Simulation summary

La2Rh3Ir (R-3m) was studied in r2SCAN meta-GGA, where its unscreened intraband plasma energy equals 3.41 eV, its position of the lowest plasmon resonance equals 10.42 eV, its −ε′/ε″ (633 nm) equals 0.43, its solar energy absorption of an opaque layer equals 37 %, its daylight transmittance of a 10 nm film equals 21 % and its hyperbolic bandwidth equals 0.00 eV.
Mn2CuBe7Al2 (R-3m) (double counting: fixed, bands: r2scan, kelvin: 600) was studied in r²SCAN+DMFT at 600 K with a fixed double counting, where its DMFT magnetic-ion character of the band-edge states (lesser of the two edge values, 0 if there is no gap or a broad band defines it) equals 0.00 %.
Within r2SCAN meta-GGA, Al4Au3Sr2Ge (#115) is found to have a DOS at the Fermi level (SOC included) of 0.40 per eV per atom.
PdLaSb (#194) was studied in HSE06 + spin-orbit coupling, where its 300 K intrinsic carrier concentration equals 1.7e+20 per cm³, its 600 K intrinsic carrier concentration equals 2.3e+20 per cm³ and its 900 K intrinsic carrier concentration equals 3e+20 per cm³.
Within PBEsol+D3(BJ), barium tellurite (#11) is found to have an atomic volume of 17.4 Å3/atom. Measurements on it find a volume of 18.76 Å³/atom (diffraction).
Within r²SCAN with HSE06 band edges, O_{i} in pyrochlore yttrium pyrogermanate is found to have a trap level Et − Ev (2+/+) of 0.55 eV, a trap depth Ec − Et (2+/+) of 4.64 eV, a trap level Et − Ev (+/0) of 0.95 eV, a trap depth Ec − Et (+/0) of 4.24 eV, a trap level Et − Ev (0/−) of 2.76 eV and a trap depth Ec − Et (0/−) of 2.43 eV.
The (010) surface of copper(II) hexafluoroantimonate (#2) (outermost layer half a layer of Cu, subsurface 6 F, from the bulk band edges) was studied in HSE06 hybrid DFT, where its E_vac − E_VBM equals 11.35 eV.
Within DFT-LDA, Cu3Au-type SnPd3 (ε_biax = -3% in the (001) plane) is found to have an atomic volume of 14.9 Å3/atom. When unstrained SnPd3 (Pm-3m) is measured, the volume is 15.71 Å³/atom (diffraction).
Within r2SCAN meta-GGA, Sc4FeCo (P4/mmm) is found to have an electronic DOS at the Fermi energy of 0.67 per eV per atom.
Within r²SCAN+rVV10, InHgSeCl (#156) is found to have an average QTAIM atomic volume of Hg of 40.0 Å³, an average QTAIM atomic volume of In of 19.9 Å³, an average QTAIM atomic volume of Se of 32.2 Å³ and an average QTAIM atomic volume of Cl of 34.2 Å³.
Within r²SCAN + spin-orbit coupling, β-ruthenium tetraphosphide (#2) (remark: The undoped crystal's own electrons and holes change the coefficient by 10 μV/K or more up to 10¹⁸ per cm³ at 900 K, and the second set's often at heavier doping and lower temperature too. Those values hang on the gap, and on giving electrons and holes the same relaxation time. r2SCAN usually makes a gap too narrow. HSE06 gives these bands a gap of 1.92 eV) is found to have an intrinsic electrical conductivity in the most conductive direction divided by the relaxation time at 900 K of 0.0060 ×10¹⁸ per Ω m s, an undoped σ/τ along the second-best conducting axis at 900 K of 0.0036 ×10¹⁸ per Ω m s and a σ/τ (no doping, third principal direction, T = 900 K) of 0.0030 ×10¹⁸ per Ω m s.
L10 FePt (P4/mmm) was studied in DFT (PBEsol), where its a-axis length equals 2.713 angstrom and its c equals 3.626 angstrom. As measured, it has a = 2.719, c = 3.722 Å (ordered FePt, small tetragonal cell).
Within DFT-LDA, a neutral Mg vacancy in MgIn2 (I4/mmm) (27-atom cell) is found to have an average DOS within approximately ±0.4 eV of the Fermi level of 0.432 states/eV per atom.
Within MS-B86bl, the (10-10) surface of HfPdAs (P-62m) (23.0 Å film) is found to have an average DOS within approximately ±0.2 eV of the Fermi level of 0.582 states/eV per atom.
O_{i} in La2SrO4 (#227) was studied in r²SCAN with HSE06 band edges, where its trap level Et − Ev (+/0) equals 0.76 eV, its trap depth Ec − Et (+/0) equals 4.38 eV, its trap level Et − Ev (0/2−) equals 2.46 eV and its trap depth Ec − Et (0/2−) equals 2.69 eV.
Within r2SCAN meta-GGA, Sn4Mg3La2 (#64) is found to have a formation energy per atom of -0.57 eV/atom.
Within r²SCAN+U, Ba2CaNi3F12 (R-3m) is found to have an electron effective mass mn* (density of states) of 7.9 m₀, an effective conduction band density of states (300 K) of 5.6e+20 per cm³, a CB1–CB2 separation within the CBM spin channel of 0.08 eV, an energy distance to the bottom of the conduction band of opposite spin of 0.19 eV, an effective hole mass of 3.1 m₀ and a valence band DOS mass of 2.9 m₀.
Within PET-OMAD-S (machine-learned potential), BeBaSi (#62) (remark: without LO-TO splitting) is found to have a highest Γ-point phonon frequency of 542 cm^-1.
Hf3Al (Pm-3m) was studied in r2SCAN meta-GGA, where its electronic DOS at the Fermi energy equals 0.80 per eV per atom.
Within HSE06+D3, rutile manganese(II) fluoride (#136) (remark: D3 may have made this false) is found to have a Debye temp. of 394 K. Experimentally, MnF2 (P42/mnm) has a Debye temperature of 402.7 K (rutile, 300 K, from elastic constants, Hill average of single-crystal constants, pulse ultrasonic).
Sr3As14 (#14) was studied in r2SCAN meta-GGA, where its atomic volume equals 27.1 Å3/atom.
Within r2SCAN meta-GGA, SrPdAu2 (R-3m) is found to have a formation energy per atom of -0.63 eV/atom.
Within r2SCAN meta-GGA, OsTb3 (#62) is found to have an Im ε_inter at ħω = 3 eV of 16 and an Im ε_inter at ħω = 5 eV of 6.6.
Within r²SCAN+rVV10, V2TaTe6 (#12) is found to have an elastic stiffness constant C46 of 2.8 GPa.
titanium dioxide (anatase) was studied in HSEsol, where its computed Eg equals 3.46 eV. When it is measured, the band gap is 3.14 eV (anatase, powder, single-beam photoacoustic spectroscopy).
A neutral Pd-on-Sn antisite in Pd6Sn2Te (P-62m) (27-atom cell, from the pure elements) was studied in r2SCAN meta-GGA (remark: doubtful), where its ΔEf equals 1.07 eV.
P63/mmc Ti2InN(10-10) on I-42m Cu2CdSnTe4(101) was studied in r²SCAN+rVV10 with HSE06 band edges (remark: this method failed a lab check: a barrier's change between two metals on one substrate), where its Ec − EF at the interface equals 0.32 eV and its EF − Ev at the interface equals 0.20 eV.
Within r²SCAN+rVV10 and r²SCAN, Ga2SeS2 (#109) is found to have a dimensionless Fröhlich hole–phonon coupling constant of 1.52, an E_bind of the hole polaron of 53 meV, a hole polaron effective mass of 2.1 m₀ and an average energy of the polar longitudinal-optic modes of 34 meV.
The Zn 2p core level of AlInZnO4 (#63) (reference: zinc, in space group 194) was studied in r2SCAN meta-GGA, where its binding energy relative to the valence band maximum equals 1020.19 eV, its chemical shift of the core level equals -1.61 eV, its initial-state contribution to the core-level shift equals -3.79 eV and its final-state contribution to the core-level shift equals 2.18 eV.
Within r2SCAN meta-GGA, RhPS (P213) (remark: signs depend on the cell's orientation) is found to have a piezoelectric coefficient d14 of 1.4 pC/N.
Within HSE06 hybrid DFT, GaMnTeO6 (#15) is found to have a computed Eg (direct) of 2.35 eV and a computed Eg^SOC of 2.20 eV.
murdochite-type MnNi6O8 was studied in r2SCAN meta-GGA, where its average on-site plus induced spin moment μs per Ni equals 1.85 μB and its average on-site plus induced spin moment μs per Mn equals 2.93 μB.